Calculated properties

We ran DFT-r2SCAN on La5CoAu2N (Cmc21) and found that its N quadrupolar coupling constant C_Q (absolute value) is 0.473 MHz and its highest pure quadrupole resonance frequency of nitrogen is 0.422 MHz.
We ran DFT-HSE06 on YAl₇N₈ (yttrium aluminum nitride) (Cm) and found that its optical permittivity ε_opt is 4.49, its index of refraction (n) is 2.12, its optical anisotropy Δn is 0.026, its normal-incidence reflectance below the band gap is 0.129 and its α_e is 23.2 Å³ per formula unit.
When TlHg2InF8 (P-1) is calculated with DFT-r2SCAN, the CBM effective mass is 2.10 m_0.
When LaScO₃ (lanthanum scandate) (I4/mcm) is calculated with DFT-r2SCAN, the electron DOS effective mass is 0.86 m_0, the N_C (300 K) is 2e+19 cm⁻³, the energy separation to the next conduction band is 0.76 eV, the effective mass of holes is 1.1 m_0, the m*_DOS,h is 1.4 m_0 and the valence band effective density of states N_v at 300 K is 4.3e+19 cm⁻³.
When YMnO₃ (YMO) (P2₁/m) is calculated with r²SCAN+U, the distance to the convex hull is 41 meV per atom and the ρ_calc is 5.02 g/cm3. As measured, YMnO3 (hexagonal, P63cm) has a density of 5.14 g/cm³ (single crystal).
When intermetallic TaSc₂Ru₃ (P4/mmm) (using the TaTi₂Ru₃ cell parameters) is calculated with DFT-PBEsol, the lowest zone-centre optic mode frequency (negative when imaginary) is 97.06 cm^-1.
When NbAs₂ (niobium diarsenide) (C2/m) is calculated with rSCAN, the computed E_g is 0.00 eV. Experiment gives it a band gap of 0 eV (a metal, no gap).
We ran r²SCAN+U on CaCuFeLaO₆ (Pc) and found that its relative change in magnetic moment per unit volumetric strain, (dM/M)/(dV/V) is 0.46 and its bulk modulus of elasticity is 164 GPa.
We ran DFT-HSE06 on an interstitial hydrogen atom (Hᵢ) in Mg₆CdZnO₈ (magnesium cadmium zinc oxide) (P4/mmm) and found that its (+1/−1) thermodynamic transition level above the valence band edge is 2.68 eV and its (+1/−1) thermodynamic transition level below the conduction band edge is 0.29 eV.
When U₃Ni₃Sb₄ (uranium nickel antimonide) (I4̄3d) is calculated with DFT-r2SCAN, the 6d-projected electron count per U site in the occupied bands is 2.9, the 5f-projected electron count per U site in the occupied bands is 2.9, the occupied U 5f band center relative to the valence band maximum is -0.76 eV, the 3d-projected electron count per Ni site in the occupied bands is 8.8, the occupied Ni 3d band center relative to the valence band maximum is -2.03 eV and the 5s-projected electron count per Sb site in the occupied bands is 1.4.
When hexagonal GaN (101̄0) on an orthorhombic AlInN₂ (110) [wurtzite (10-10)] substrate, fit 2 is calculated with r²SCAN+rVV10 with HSE06 band edges, the valence-band offset (film minus the substrate) is 0.0488 eV and the conduction-band offset (film minus the substrate) is 0.733 eV.
When GaTe on MoSe2 is calculated with HSE06 with r²SCAN's spin-orbit shift, the computed E_g(bottom layer) is 1.79 eV and the computed E_g(top layer) is 2.11 eV.
When β-Zr₂N₂S (0001) on a monoclinic As₂Te₃ (001) substrate is calculated with r²SCAN+rVV10, the ideal work of separation is 0.39 J/m², the shortest film–substrate distance is 1.96 Å and the interface dipole Δ is -0.08 eV.
We ran r²SCAN+rVV10 on body-centered cubic Mo (111) on a trigonal MgAl₂C₂ (0001) substrate (remark: this method failed a lab check: work of separation) and found that its ideal work of separation is 2.48 J/m².
We ran r²SCAN+rVV10 with HSE06 band edges on a niobium vacancy (V_Nb) in Nb₂S₉ (niobium sulfide) (P1̄) (2i Wyckoff site with reduced coordinates (0.41, 0.4, 0.36)) (remark: further charges may be stable; From another starting structure this defect rearranged the whole cell, so a lower form exists, its energies are upper limits, and its levels may be wrong) and found that its unpaired electron count at charge +1 is 0.00, its unpaired electron count at charge -1 is 0.00 and its unpaired electron count at charge -2 is 1.
When Al₃As₂InSb₂ (R3m) (pressurized to 6 GPa) is calculated with revTPSS, the average volume per atom is 25.3 A^3/atom.
We ran r²SCAN + spin-orbit coupling on electrons in GeSe2 (Ibam) and found that its Seebeck coefficient α for a doping density of 1e+18/cm³ at 900 K is -542 uV/K, its Seebeck coefficient α for a doping density of 1e+19/cm³ at 900 K is -352 uV/K and its Seebeck coefficient α for a doping density of 1e+20/cm³ at 900 K is -170 uV/K.
We ran DFT-r2SCAN on intermetallic Pd₃Au₄In (Immm) and found that its absorption cross section per unit volume of a small sphere in water from 400 to 700 nm is 21 μm²/μm³ and its absorption cross section per unit volume of a small sphere in water from 700 to 1350 nm is 5.5 μm²/μm³.
We ran DFT-PBEsol on AlBHfPbSe₆ (R3) (remark: doubtful) and found that its total (electronic + ionic) dielectric constant is 22.9.
When CdAs2 (I4122) (-2.25% uniaxial strain along [110]) is calculated with PET-OMat-S (machine-learned potential), the lowest zone-centre optic mode frequency (negative when imaginary) is 46.18 cm^-1.
When a cadmium vacancy (V_Cd) in ordered Mg₀.₂Cd₀.₈Te (R3m) (3a (0, 0, 0.2)) is calculated with DFT-HSE06 (remark: further charges may be stable), the (+2/0) thermodynamic transition level above the valence band edge is 0.29 eV, the (+2/0) thermodynamic transition level below the conduction band edge is 1.49 eV, the (0/−2) thermodynamic transition level above the valence band edge is 0.67 eV and the (0/−2) thermodynamic transition level below the conduction band edge is 1.12 eV.
We ran DFT-HSE06 on RbF₂ (rubidium fluoride) (I4/mmm) (uniaxially strained by +1% along [100]) and found that its lowest zone-centre optic mode frequency (negative when imaginary) is -32.46 cm^-1.
When HgC₄N₃H₅Cl₂ (P2₁/m) is calculated with r²SCAN+rVV10 and r²SCAN, the centre of the most intense infrared absorption band is 3519 cm^-1, the intensity of the strongest infrared line is 1239 km/mol, the total intensity of the IR-active modes is 4831 km/mol and the highest polar LO phonon frequency is 3533 cm^-1.
When intermetallic MoPt₄ (I4/m) is calculated with DFT-r2SCAN, the near-Fermi-level density of states (DOS, window half-width ≈ 0.4 eV) is 0.856 states/eV per atom and the maximum zone-centre phonon frequency ω_max of the modelled cell is 202.5 cm^-1.